Simulation summary

| Compound | Space group | Case | observed | Method | Result |
|---|---|---|---|---|---|
| IrBeCa$_{2}$O$_{6}$ | Pc, #7 | - | - | r2SCAN | theoretical density 5.45 g/cm³; cohesion energy 5.40 eV per atom |
| Ta$_{2}$Nb | P-3m1, #164 | - | - | PET-OMAD-S (machine-learned potential) | cell volume per atom 17.6 Å^3/atom |
| zinc-blende cadmium(II) telluride | - | - | volume = 34.01 Å³/atom (diffraction) | HSE06+D3 | cell volume per atom 33.7 Å^3/atom |
| Na5Li4Ta3S12 | P2/c | - | - | r2SCAN | theoretical density 3.87 g/cm³; energy above the convex hull of competing phases 7 meV atom⁻¹; cohesion energy 4.32 eV per atom |
| nickel(III) oxide hydroxide | P2$_{1}$, #4 | double counting: following, kelvin: 600 | NiO(OH) (phase not stated): optical gap = 1.75 eV (approximate, n-type, charged electrode material, optical absorption) | PBEsol+DMFT at 600 K, paramagnetic | DMFT band gap in the paramagnetic phase 0.0 eV; maximum persistent local moment μ$_{loc}$ (one Cartesian component, paramagnetic DMFT) 1.0 Bohr magnetons; largest single-axis instantaneous local moment from dynamical mean-field theory 1.38 Bohr magnetons |
| CoBiBa$_{2}$O$_{6}$ | I4/mmm, #139 | - | - | r2SCAN+U | theoretical density 7.50 g/cm³; energy above the convex hull of competing phases 14 meV atom⁻¹ |
| defect chalcopyrite cadmium aluminum selenide | - | - | band gap = 3.07 eV (single crystal, 85 K, transmittance and reflectance) | rSCAN | calculated energy gap 2.66 eV |
| CoBa$_{2}$KO$_{5}$ | I4/mcm, #140 | - | - | r2SCAN+U | theoretical density 4.82 g/cm³; energy above the convex hull of competing phases 108 meV atom⁻¹; electronic density of states at the Fermi level N(E$_{F}$) 0.90 per eV per atom |
| MgNiSb | Pnma | - | - | r2SCAN, for the best-conducting or the mean polarisation | lowest plasmon energy (best-conducting or mean polarization) 15.76 eV |
| K4HfTe3Cl2 | P21/m | - | - | r2SCAN+rVV10 | cell volume per atom 32.7 Å^3/atom |
| TcAl$_{4}$ZnS$_{8}$ | R-3m, #166 | - | - | r2SCAN+rVV10 | maximum local magnetic moment 0.79 Bohr magnetons; saturation magnetization 0.05 T; Fermi-level spin polarization magnitude 100 %; energy of the lowest non-ferromagnetic order relative to the ferromagnetic state 6 meV per magnetic atom |
| CuK$_{3}$C$_{4}$ | Pbam, #55 | - | - | r2SCAN | magnetization M 0.00 μB/atom |
| Rh$_{3}$ScSi$_{7}$ | R-3c, #167 | - | density = 5.706 g/cm³ (from lattice constants, X-ray diffraction) | r2SCAN | theoretical density 5.69 g/cm³; energy above the convex hull of competing phases 2 meV atom⁻¹; cohesion energy 5.48 eV per atom; electronic density of states at the Fermi level N(E$_{F}$) 0.13 per eV per atom |
| ScAuSi | P63mc | - | - | r2SCAN | magnetization M 0.00 μB/atom |
| CdSb$_{2}$O$_{6}$ | P-31m, #162 | - | band gap = 3.48 eV (powder, diffuse reflectance) | HSE06 | calculated energy gap 3.56 eV |
| InMg$_{2}$Li | Fm-3m, #225 | - | - | r2SCAN | cell volume per atom 20.6 Å^3/atom |
| MnZn$_{4}$N$_{4}$F | I-4, #82 | - | - | r2SCAN+rVV10 | energy above the convex hull of competing phases -5 meV atom⁻¹ |
| NiTi$_{3}$Si$_{8}$ | Amm2, #38 | - | - | r2SCAN | ΔH$_{f}$ -0.46 eV per atom |
| UMnPN | P4/nmm | - | - | r2SCAN+rVV10 | maximum local magnetic moment 3.29 Bohr magnetons; saturation magnetization 0.00 T; Fermi-level spin polarization magnitude 0.0 %; energy of the lowest non-ferromagnetic order relative to the ferromagnetic state -61 meV per magnetic atom |
| Ti$_{2}$Ba$_{3}$O$_{6}$ | I4/mmm, #139 | - | - | r2SCAN | ΔH$_{f}$ -3.09 eV per atom |
| SrLaNiO4 | Cmmm | - | - | r2SCAN+U | ΔH$_{f}$ -2.67 eV per atom |
| SrRbBr$_{3}$ | Pnma, #62 | - | - | HSE06 | calculated smallest valence-to-conduction band separation at the same k-point 5.73 eV |
| MnPtF6 | R-3 | - | - | HSE06 | calculated energy gap 3.03 eV |
| Al$_{2}$CuNi | P4/mmm, #123 | - | - | r2SCAN | near-Fermi-level density of states (DOS, window half-width ≈ 0.2 eV) 0.213 states/eV per atom; Fermi velocity averaged over the Fermi surface 9.642 10⁵ m/s |
| WB$_{2}$Se$_{2}$S$_{2}$ | P3m1, #156 | - | - | rev-vdW-DF2 | ΔH$_{f}$ -0.45 eV per atom |
| lanthanum aluminium oxide | I4/mcm, #140 | - | LaAlO3 (amorphous): band gap = 5.6 eV | PBE | calculated energy gap 3.57 eV |
| Cs3AuPb4 | P-4m2 | - | - | r2SCAN+rVV10 | magnetization M 0.00 μB/atom |
| LaGeAsO6 | P312 | - | - | r2SCAN | K$_{0}$ 167 GPa |
| Li2PbCl6 | P-31c | - | - | r2SCAN+rVV10 | theoretical density 3.58 g/cm³; energy above the convex hull of competing phases 42 meV atom⁻¹; cohesion energy 3.02 eV per atom |
| CuAgF$_{6}$ | P312, #149 | - | - | r2SCAN | theoretical density 5.00 g/cm³; cohesion energy 2.91 eV per atom |
| LaN$_{2}$ | Immm, #71 | - | - | PBEsol | cell volume per atom 15.1 Å^3/atom |
| Na2ZrS3 | C2/m | - | - | r2SCAN | ΔH$_{f}$ -1.72 eV per atom |